First-principles data

orthorhombic AcIr (space group Cmcm) by PBEsol+DMFT at 600 K with a fixed double counting → DMFT magnetic-ion character of the band-edge states (lesser of the two edge values, 0 if there is no gap or a broad band defines it) 0.00 %
orthorhombic CsYMgSe₃ (space group Cmcm) by r²SCAN+rVV10 → E_form -1.84 eV atom⁻¹
tetragonal K₂CaEuSb₂ (space group P4̄m2) by r²SCAN+rVV10 → conduction-band density-of-states effective mass 1.1 m0, Nc at 300 K 3.1e+19 per cm³, CB1–CB2 separation within the CBM spin channel 0.00 eV, valence-band separation Ev1 − Ev2 within the VBM spin channel 0.00 eV
rhombohedral Sb₂Se₃ (space group R3̄c) by PET-MAD-S 1.6 (machine-learned potential) → V/N 30.2 A^3/atom [lab value: Sb2Se3 (Pnma): volume = 26.92 Å³/atom (diffraction)]
NiRu2Ir9 (space group P4/mmm), 193Ir Mössbauer spectrum by r2SCAN → mean IS (vs. metallic Ir) 0.40 mm/s
Na2Bi2O2SSe (space group P4mm), +0.75% uniaxial strain along [001] by r²SCAN+D4 → lowest optical phonon frequency at Γ (imaginary shown as negative) -34.41 cm⁻¹, mean electronic dielectric constant ε∞ 7.174, long-wavelength refractive index n∞ averaged over polarisation directions 2.678
Mg2Ag3Au2 (space group C2/m) by r2SCAN → mean Bader atomic volume of magnesium 5.9 Å3, mean Bader atomic volume of silver 19.6 Å3, mean Bader atomic volume of gold 25.8 Å3
Hf2Mn3Fe (space group R-3m), +2% uniaxial strain along [0001], other dimensions held by r2SCAN (remark: doubtful; without LO-TO splitting) → highest Γ-point phonon frequency 317 cm⁻¹